Calculated properties

LuNiCu4 (F-43m) by r²SCAN → flat-surface solar absorptance 35 %, localised surface plasmon Q factor (−ε_1/ε_2) for 633 nm light 0.58, R at 633 nm 67 %, daylight transmittance at a film thickness of 10 nm 27 %, absolute reflectance anisotropy between polarizations at 633 nm 0 points, second-highest principal plasma energy divided by the highest 1
LiH (Fm-3m), at 20 GPa by GGA-PBE → average volume per atom 5.9 A^3/atom [lab value: LiH (Fm-3m) at ambient pressure: volume 8.45 Å³/atom (diffraction)]
monoclinic lithium beryllium palladium bromide LiBePdBr5 (Pm) by HSE → calculated minimum direct band gap 2.45 eV
cubic rubidium calcium fluoride RbCaF3 (Pm-3m) by HSE → average volume per atom 18.0 A^3/atom [lab value: volume 17.56 Å³/atom (diffraction)]
Ru2Rh (Cmcm) by r²SCAN → near-Fermi-level density of states (DOS, window half-width ≈ 0.2 eV) 0.849 states/eV per atom
RbNaZrF6 (Pnma) by r²SCAN0 → magnetization M 0.00 μB per atom
orthorhombic Lu2TeS2 (Immm) by r²SCAN (remark: without LO-TO splitting) → highest-frequency Γ mode without LO–TO splitting 323 cm^-1
beta-Ta2H by phonons alone in r²SCAN, at 300 K → mean free path of conduction electrons at room temperature with the r2SCAN meta-GGA 9.1 nm